DFT results

Ge5Si2C (Cmm2) was studied in DFT-r2SCAN, where its volume equals 18.8 Å³/atom. CoNb3Se8 (Pmm2) was studied in r2SCAN+rVV10, where its volume equals 21.3 Å³/atom. Sc₁₀Sn₃Bi₃ (P6̄2m, #189) was studied in DFT-r2SCAN, where its volume equals 23.9 Å³/atom. Rh₄Si₃P (Pm, #6) was studied in DFT-r2SCAN, where its volume equals 13.8 Å³/atom. Experimentally, unstrained Si (Fd-3m) has a volume of 20.02 Å³/atom (diffraction). lonsdaleite Si (uniaxial strain ε = +1% along [0001]) was studied in HSE12, where its volume equals 20.1 Å³/atom. VAu₅BeSb₃ (P4/mmm, #123) was studied in r2SCAN+rVV10, where its volume equals 21.2 Å³/atom. Within PET-MAD-S 1.6 (machine-learned potential), Mg₂LiGaS₄ (I4̄2m, #121) is found to have a volume of 21.5 Å³/atom. CuBS₂ (Pna2₁, #33) was studied in r2SCAN+rVV10, where its volume equals 14.0 Å³/atom. Experimentally, AgH3C5O3S (P-1) has a volume of 10.92 Å³/atom (293 K, diffraction). AgH3C5O3S (P-1) was studied in DFT-r2SCAN, where its volume equals 11.1 Å³/atom. Within r2SCAN+D3(BJ)+SOC, C7H8Se (P21) (at 1 GPa) is found to have a volume of 9.7 Å³/atom. Within LDA+SOC, rock-salt BaPo is found to have a volume of 43.2 Å³/atom. In the lab, unstrained Cs3Bi2Br9 (P-3m1) shows a volume of 38.79 Å³/atom (diffraction). Within PET-OMat-S (machine-learned potential), trigonal Cs₃Bi₂Br₉ ((0001) biaxial strain, ε = +1.5%) is found to have a volume of 43.1 Å³/atom. Experiment gives CdTiO3 (Pna21) a volume of 11.03 Å³/atom (diffraction). CdTiO₃ (Pna2₁, #33) was studied in HSEsol, where its volume equals 10.7 Å³/atom. Within MACE-MPA-0 (machine-learned potential), Nb₃Mo₂Al (P4/mmm, #123) is found to have a volume of 16.9 Å³/atom. Within DFT-r2SCAN, MgRhCuIn (Pmmm, #47) is found to have a volume of 15.7 Å³/atom. Ta₂Al (I4/mmm, #139) was studied in DFT-r2SCAN, where its volume equals 17.3 Å³/atom. C₁₃H₈N₃O₇Re (P1̄, #2) was studied in r2SCAN+rVV10, where its volume equals 11.2 Å³/atom. Within DFT-r2SCAN, Sc₂SbTe (R3̄m, #166) is found to have a volume of 25.6 Å³/atom. Within HSEsol, Co4Ga3Al (R-3m) (at 3 GPa) is found to have a volume of 10.9 Å³/atom. Fe₆In₂SnPb₃ (Imm2, #44) was studied in DFT-r2SCAN (remark: not the ground state), where its volume equals 19.5 Å³/atom. Within r2SCAN+rVV10, KMnTe₂ (I4̄m2, #119) is found to have a volume of 32.7 Å³/atom. Within DFT-r2SCAN, CsMn₅Se₈ (C2/m, #12) is found to have a volume of 23.1 Å³/atom. MgMn₅I₁₂ (C2/m, #12) was studied in r2SCAN+U+rVV10, where its volume equals 34.0 Å³/atom. Experiment gives C6H4ClNO2 (P-1) at ambient pressure a volume of 11.01 Å³/atom (90 K, diffraction). C₆H₄ClNO₂ (P1̄, #2) (pressure: 3 GPa) was studied in PET-OMat-S+D3(BJ) (machine-learned potential), where its volume equals 9.5 Å³/atom.